## Cl12 Cu1 Sc7 [R-3, No. 148]
r²SCAN results
energy above hull (E<sub>hull</sub>): 0.0 meV/atom
E<sub>coh</sub>: 4.41 eV atom⁻¹
electronic density of states at the Fermi level N(E<sub>F</sub>): 0.36 per eV per atom
band value of the electronic specific heat coefficient: 17.2 mJ/(mol K²)
density ρ: 2.91 g/cm3

## Ag5 Br12 Mn1 [C2/m, No. 12]
r²SCAN+rVV10 results
energy above hull (E<sub>hull</sub>): 40 meV/atom
E<sub>coh</sub>: 2.49 eV atom⁻¹
electronic density of states at the Fermi level N(E<sub>F</sub>): 0.62 per eV per atom
band value of the electronic specific heat coefficient: 26.3 mJ/(mol K²)
density ρ: 5.39 g/cm3

## a-GeSiSe (atomic ratio Ge:Si:Se = 33:34:33)
r²SCAN+rVV10 results
remark: a learned potential made the glass
vibrational entropy at 300 K: 3.82 k_B per atom
zero-point energy per atom: 39.6 meV/atom

## hexagonal molybdenum phosphide (MoP)
r²SCAN results
absolute entropy at 298.15 K: 41.28 J/(mol K)

## amorphous Fe<sub>7</sub>CoB<sub>2</sub> alloy
r²SCAN results
remark: a learned potential made the glass
vibrational entropy at 300 K: 2.97 k_B per atom
zero-point energy per atom: 48.9 meV/atom

## Ba1 Ge2 Zn2 [P4/nmm, No. 129]
r²SCAN results
energy above hull (E<sub>hull</sub>): 9 meV/atom
E<sub>coh</sub>: 2.98 eV atom⁻¹
electronic density of states at the Fermi level N(E<sub>F</sub>): 0.29 per eV per atom
band value of the electronic specific heat coefficient: 3.35 mJ/(mol K²)
density ρ: 6.36 g/cm3

## Cr1 Fe1 Mn2 [Fm-3m, No. 225]
r²SCAN results
energy above hull (E<sub>hull</sub>): 48 meV/atom
E<sub>coh</sub>: 3.60 eV atom⁻¹
electronic density of states at the Fermi level N(E<sub>F</sub>): 0.53 per eV per atom
band value of the electronic specific heat coefficient: 5.04 mJ/(mol K²)
density ρ: 7.20 g/cm3

## Ba2 Li1 Te3 Tl1 [Cmce, No. 64]
r²SCAN+rVV10, harmonic, at constant volume results
constant-volume heat capacity at 298 K (r2SCAN, harmonic approximation): 169.4 J/(mol K)

## Au2 Ni1 Pd4 [Cmmm, No. 65]
r²SCAN results
energy above hull (E<sub>hull</sub>): 45 meV/atom
E<sub>coh</sub>: 4.01 eV atom⁻¹
electronic density of states at the Fermi level N(E<sub>F</sub>): 0.60 per eV per atom
band value of the electronic specific heat coefficient: 9.94 mJ/(mol K²)
density ρ: 13.62 g/cm3
spin-orbit-corrected formation energy per atom: -0.029 eV atom⁻¹

## Co5 Ti1 [Cm, No. 8], biaxially strained by +0.75% in the (010) plane
PBEsol+DMFT results
γ: 55.314 mJ/(mol K²)

## V5S8 [C2/m]
PBEsol+DMFT results
γ: 67.16 mJ/(mol K²)

## ScIn [Cmcm]
r²SCAN results
energy above hull (E<sub>hull</sub>): 119 meV/atom
E<sub>coh</sub>: 3.65 eV atom⁻¹
electronic density of states at the Fermi level N(E<sub>F</sub>): 0.67 per eV per atom
band value of the electronic specific heat coefficient: 3.14 mJ/(mol K²)
density ρ: 5.72 g/cm3

## a-Hf–Al–O–N (31.1 at.% Hf, 5.5 at.% Al, 49.5 at.% O and 14 at.% N)
r²SCAN+rVV10 results
remark: a learned potential made the glass
vibrational entropy at 300 K: 2.37 k_B per atom
zero-point energy per atom: 70.6 meV/atom

## Al1 Co1 Pt1 Zn1 [F-43m, No. 216]
r²SCAN results
energy above hull (E<sub>hull</sub>): 14 meV/atom
E<sub>coh</sub>: 4.46 eV atom⁻¹
electronic density of states at the Fermi level N(E<sub>F</sub>): 0.21 per eV per atom
band value of the electronic specific heat coefficient: 1.96 mJ/(mol K²)
density ρ: 10.93 g/cm3
spin-orbit-corrected formation energy per atom: -0.581 eV atom⁻¹

## Ag1 Nb2 Ni9 [P4/mmm, No. 123]
r²SCAN results
energy above hull (E<sub>hull</sub>): 78 meV/atom
E<sub>coh</sub>: 4.91 eV atom⁻¹
electronic density of states at the Fermi level N(E<sub>F</sub>): 0.26 per eV per atom
band value of the electronic specific heat coefficient: 7.4 mJ/(mol K²)
density ρ: 9.43 g/cm3

## As6 Ca3 Hf2 Zr1 [C2/m, No. 12]
r²SCAN results
energy above hull (E<sub>hull</sub>): 0.0 meV/atom
E<sub>coh</sub>: 4.86 eV atom⁻¹
electronic density of states at the Fermi level N(E<sub>F</sub>): 0.11 per eV per atom
band value of the electronic specific heat coefficient: 3.2 mJ/(mol K²)
density ρ: 6.16 g/cm3
spin-orbit-corrected formation energy per atom: -1.374 eV atom⁻¹

## Al1 Ni2 Tb2 [Immm, No. 71]
r²SCAN results
molar heat capacity at constant volume at 50 K: 47.5 J/(mol K)
molar heat capacity at constant volume at 100 K: 88.0 J/(mol K)
molar heat capacity at constant volume at 200 K: 112.5 J/(mol K)
molar heat capacity at constant volume at 298 K: 119.0 J/(mol K)
molar heat capacity at constant volume at 600 K: 123.0 J/(mol K)
molar heat capacity at constant volume at 1000 K: 124.0 J/(mol K)

## Pb1 Yb2 [P6<sub>3</sub>/mmc, No. 194]
r²SCAN results
energy above hull (E<sub>hull</sub>): 0.0 meV/atom
E<sub>coh</sub>: 2.93 eV atom⁻¹
electronic density of states at the Fermi level N(E<sub>F</sub>): 0.58 per eV per atom
band value of the electronic specific heat coefficient: 4.08 mJ/(mol K²)
density ρ: 10.53 g/cm3
spin-orbit-corrected formation energy per atom: -0.637 eV atom⁻¹
experiment: Pb1 Yb2 (Pnma): formation enthalpy -201 kJ/mol (300 K, direct synthesis calorimetry)

## ruthenium monoboride (RuB) [I4<sub>1</sub>md, No. 109]
r²SCAN results
energy above hull (E<sub>hull</sub>): 80 meV/atom
E<sub>coh</sub>: 6.52 eV atom⁻¹
electronic density of states at the Fermi level N(E<sub>F</sub>): 0.61 per eV per atom
band value of the electronic specific heat coefficient: 2.90 mJ/(mol K²)
density ρ: 9.18 g/cm3

## GeNb2SiSb2 [P-4m2]
PBEsol+DMFT results
γ: 3.240 mJ/(mol K²)

## Bi1 In3 Mg2 [P-1, No. 2]
r²SCAN results
energy above hull (E<sub>hull</sub>): 60 meV/atom
E<sub>coh</sub>: 2.25 eV atom⁻¹
electronic density of states at the Fermi level N(E<sub>F</sub>): 0.35 per eV per atom
band value of the electronic specific heat coefficient: 4.98 mJ/(mol K²)
density ρ: 6.39 g/cm3
spin-orbit-corrected formation energy per atom: -0.098 eV atom⁻¹

## Co1 Re1 Tb1 [Cmcm, No. 63]
r²SCAN, quasi-harmonic to first order, at constant pressure, with the electrons' part, if any results
r2SCAN-calculated heat capacity Cp at room temperature: 74.1 J/(mol K)

## Ag1 Cu1 F5 [Cmcm, No. 63]
r²SCAN+rVV10 results
energy above hull (E<sub>hull</sub>): 55 meV/atom
E<sub>coh</sub>: 3.17 eV atom⁻¹
electronic density of states at the Fermi level N(E<sub>F</sub>): 0.12 per eV per atom
band value of the electronic specific heat coefficient: 2.03 mJ/(mol K²)
density ρ: 4.37 g/cm3

## Au1 Mo1 Zr2 [P4/mmm, No. 123]
r²SCAN results
energy above hull (E<sub>hull</sub>): 3 meV/atom
E<sub>coh</sub>: 5.47 eV atom⁻¹
electronic density of states at the Fermi level N(E<sub>F</sub>): 0.76 per eV per atom
band value of the electronic specific heat coefficient: 7.20 mJ/(mol K²)
density ρ: 10.28 g/cm3
spin-orbit-corrected formation energy per atom: -0.381 eV atom⁻¹

## Ba1 Ge1 Ni1 Sr1 [R3m, No. 160]
r²SCAN+rVV10 results
energy above hull (E<sub>hull</sub>): 116 meV/atom
E<sub>coh</sub>: 3.68 eV atom⁻¹
electronic density of states at the Fermi level N(E<sub>F</sub>): 0.74 per eV per atom
band value of the electronic specific heat coefficient: 7.00 mJ/(mol K²)
density ρ: 4.47 g/cm3

## Ga1 Ni5 Zn4 [P4/mmm, No. 123]
r²SCAN results
energy above hull (E<sub>hull</sub>): 12 meV/atom
E<sub>coh</sub>: 3.48 eV atom⁻¹
electronic density of states at the Fermi level N(E<sub>F</sub>): 0.38 per eV per atom
band value of the electronic specific heat coefficient: 8.9 mJ/(mol K²)
density ρ: 8.91 g/cm3

## As1 Hg1 In1 Se1 [R3m, No. 160]
r²SCAN, harmonic, at constant volume results
constant-volume heat capacity at 298 K (r2SCAN, harmonic approximation): 96.0 J/(mol K)

## Mg3 Mo1 Pt12 [P4/mmm, No. 123]
r²SCAN results
energy above hull (E<sub>hull</sub>): 2 meV/atom
E<sub>coh</sub>: 5.49 eV atom⁻¹
electronic density of states at the Fermi level N(E<sub>F</sub>): 0.80 per eV per atom
band value of the electronic specific heat coefficient: 30.1 mJ/(mol K²)
density ρ: 17.17 g/cm3
spin-orbit-corrected formation energy per atom: -0.531 eV atom⁻¹

## barium metaniobate (BaNb2O6) [Pbam, No. 55]
r²SCAN, harmonic, at constant volume results
constant-volume heat capacity at 298 K (r2SCAN, harmonic approximation): 174.6 J/(mol K)

## Fe1 Mn1 Ru1 Si1 [F-43m, No. 216]
r²SCAN results
energy above hull (E<sub>hull</sub>): 66 meV/atom
E<sub>coh</sub>: 5.07 eV atom⁻¹
electronic density of states at the Fermi level N(E<sub>F</sub>): 0.56 per eV per atom
band value of the electronic specific heat coefficient: 5.24 mJ/(mol K²)
density ρ: 8.32 g/cm3

## C1 Ni1 Pt1 Sc2 [P4/mmm, No. 123]
r²SCAN results
energy above hull (E<sub>hull</sub>): 73 meV/atom
E<sub>coh</sub>: 5.96 eV atom⁻¹
electronic density of states at the Fermi level N(E<sub>F</sub>): 0.53 per eV per atom
band value of the electronic specific heat coefficient: 6.25 mJ/(mol K²)
density ρ: 7.94 g/cm3
spin-orbit-corrected formation energy per atom: -0.739 eV atom⁻¹

## Nb4 Se10 W1 [R3m, No. 160]
r²SCAN+rVV10 results
energy above hull (E<sub>hull</sub>): 13 meV/atom
E<sub>coh</sub>: 5.08 eV atom⁻¹
electronic density of states at the Fermi level N(E<sub>F</sub>): 0.32 per eV per atom
band value of the electronic specific heat coefficient: 11.2 mJ/(mol K²)
density ρ: 6.75 g/cm3
spin-orbit-corrected formation energy per atom: -0.912 eV atom⁻¹